Calculated properties

## SrMnN2 (P21/c)
r2SCAN meta-GGA results
gap slope with pressure: 35.0 meV/GPa
calculated gap slope with log volume: -3.11 eV
calculated least direct gap slope with log volume: 1.12 eV
log moment slope with log volume: 0.92
hydrostatic bulk modulus: 88.9 GPa

## AuGe3Pd4Sr2 (No. 115)
r2SCAN meta-GGA results
mean Bader charge (Sr): 1.44 e
mean Bader charge (Pd): -0.59 e
mean Bader charge (Au): -0.55 e
mean Bader charge (Ge): 0.02 e

## FeNi (No. 59)
r2SCAN meta-GGA results
colour CIELAB (L*): 82
colour CIELAB (a*): 1
colour CIELAB (b*): 0.00
colour CIELAB (C*): 1

## Rb3La3NpSe8 (R-3m)
r2SCAN+rVV10 results
electrons per atom (filled shells, Np 5f): 3.9
band centre from the valence band top (filled shells, Np 5f): -0.53 eV
electrons per atom (filled shells, Se 4p): 4.8
band centre from the valence band top (filled shells, Se 4p): -1.35 eV

## S2Se2SnSr2 (No. 11)
r2SCAN+rVV10 results
field gradient Vzz (Sn): 3.14 ×10²¹ V/m²
field gradient's asymmetry (Sn): 0.91
field gradient Vzz (S): 11.4 ×10²¹ V/m²
field gradient's asymmetry (S): 0.14
quadrupole coupling size (S): 19.2 MHz
highest NQR line (S): 9.62 MHz

## AgI6K2Rb3 (No. 12)
r2SCAN+rVV10 results
mean Bader basin volume (Rb): 30.4 Å³
mean Bader basin volume (K): 22.5 Å³
mean Bader basin volume (Ag): 23.2 Å³
mean Bader basin volume (I): 57.6 Å³

## Zn(NH3)CO3 (Pna21), N on O's site, site 4a at 0.01 0.11 0.72
r2SCAN+rVV10 with HSE06 band edges results
zero phonon line (hole capture at charge -1): 2.91 eV
relaxation energy (hole capture at charge -1): 1.32 eV
mean phonon energy (hole capture at charge -1): 66 meV
classical barrier to nonradiative capture (hole capture at charge -1): 0.48 eV
emission peak if radiative (hole capture at charge -1): 1.59 eV
emission width at 300 K (hole capture at charge -1): 0.75 eV

## Fe6GaGe (No. 123)
r2SCAN meta-GGA results
mean interband ε2 from 800 to 2500 nm: 23

## CsBe2TiF8 (P-1)
r2SCAN+U results
energy above hull: 11 meV/atom
density: 3.20 g/cm³

## RhZr8 (No. 139)
r2SCAN meta-GGA results
states at the Fermi level per eV per atom of its element (Zr 4d): 1.30
states at the Fermi level per eV per atom of its element (Rh 4d): 0.37

## KMgH3 (110)/LaInO3 (100) stack
r2SCAN+rVV10 results
work of separation: 2.03 J/m²
shortest distance across: 1.93 Å
interface dipole: -0.148 eV

## P21/c Pd7Se2(001) on P42/mnm SnO2(100)
r2SCAN+rVV10 with HSE06 band edges results
remark: this method failed a lab check: a barrier's change between two metals on one substrate
electron barrier: -0.0549 eV
hole barrier: 2.91 eV

## Bi2LaPd8 (No. 71)
r2SCAN meta-GGA results
resistivity times mean free path along worst axis: 37.4 ×10⁻¹⁶ Ω m²

## La3Pd2Si3 (Cmcm)
r2SCAN meta-GGA results
unscreened plasma energy of free electrons: 2.07 eV
least unscreened plasma energy over polarisations: 1.55 eV
lowest plasmon: 13.56 eV
sunlight absorbed by an opaque piece: 51 %
daylight through a 10 nm film: 32 %
width of hyperbolic range: 0.00 eV

## F6PtRh (No. 2)
r2SCAN meta-GGA results
Curie Weiss temperature: 52 K

## Hg3ZnTeS3 (R3m)
r2SCAN meta-GGA results
shear modulus: 17 GPa
Young's modulus: 46 GPa

## MnMoV2 (No. 216)
HSE03 results
lowest optical phonon at the zone centre (negative if imaginary): 246.9 cm⁻¹

## MgSc2Y6 (No. 136)
r2SCAN meta-GGA results
electrons outside the atoms per formula unit: 0.04

## Cu5FePd6 (No. 65)
r2SCAN meta-GGA results
volume: 13.3 Å³/atom

## La5OSi3 (No. 69), point defect Sb_Si (9-fold site), site fraction 1/12
r2SCAN meta-GGA results
lattice constant a: 11.70 Å
lattice constant b: 11.49 Å
lattice constant c: 14.26 Å
mean distance from the doped site to its nearest neighbour: 3.243 Å
change in volume per atom: 1.740 %

## ordered AgGe0.5Si0.5Se2 (No. 42)
r2SCAN meta-GGA results
hole mass (harmonic mean over directions): 0.572 m_e

## Ni2O8SrV2 (No. 110), T = 300 K
r2SCAN+U results
lattice thermal conductivity (a): 1.8 W/(m K)
lattice thermal conductivity (b): 1.8 W/(m K)
lattice thermal conductivity (c): 2.6 W/(m K)

## HKO8P2Zn2 (No. 2)
r2SCAN meta-GGA results
electron mass (at 16° from the normal to the ac plane): 0.51 m_e
electron mass (at 14° from a): 0.54 m_e
electron mass (at 7° from the normal to the ab plane): 0.59 m_e

## Ba3OS2Se2Si (No. 8)
WC results
calculated band gap: 2.65 eV

## hcp scandium (No. 194)
r2SCAN meta-GGA results
isotropic shear modulus: 37.2 GPa
isotropic Young's modulus: 91.6 GPa
isotropic Poisson's ratio: 0.233
elastic constant C11: 109 GPa
elastic constant C12: 43.4 GPa
elastic constant C13: 21.4 GPa
measured: shear modulus = 29.1 GPa (CRC handbook value), Young's modulus = 74.4 GPa (hexagonal), Poisson's ratio = 0.279 (polycrystal, 295 K), C11 = 99.3 GPa (single crystal), C12 = 39.7 GPa (295 K, measured values compiled by Hearmon), C13 = 29.4 GPa (single crystal)

## Au2MgMnN2Ni4 (No. 139), under biaxial strain of -2% in the (100) plane
MACE-MPA-0 (machine-learned potential) results
remark: not the ground state; without LO-TO splitting
highest zone-center phonon: 585 cm-1

## MoNa2O6Pa (No. 12)
r2SCAN meta-GGA results
mean Bader basin volume (Na): 8.6 Å³
mean Bader basin volume (Pa): 15.9 Å³
mean Bader basin volume (Mo): 9.4 Å³
mean Bader basin volume (O): 14.7 Å³

## AuCu2S2 (No. 139)
DFT-LDA results
density of states within about 0.2 eV of the Fermi level: 0.193 states/eV per atom

## Al2RuSc5 (No. 55)
r2SCAN meta-GGA results
states at the Fermi level per eV per atom of its element (Sc 3d): 0.69
states at the Fermi level per eV per atom of its element (Ru 4d): 0.22
states at the Fermi level per eV per atom of its element (Al 3p): 0.48

## CuPdSbS3 (P212121), interstitial H
r2SCAN with HSE06 band edges results
transition level above valence band (+1/-1): 1.00 eV
transition level below conduction band (+1/-1): 0.35 eV

## Ge3La2Y3 (No. 193)
r2SCAN meta-GGA results
volume: 27.6 Å³/atom

## SrGeRuO5 (C2/c), at 600 K
r2SCAN meta-GGA results
lattice thermal conductivity: 2.8 W/(m K)
isotopically pure lattice thermal conductivity: 2.9 W/(m K)
lattice thermal conductivity in 100 nm grains: 2.4 W/(m K)
lattice thermal diffusivity: 0.96 mm²/s
isochoric heat capacity: 2.97 MJ/(m³ K)
heat capacity weighted anharmonic linewidth percent of frequency: 4.1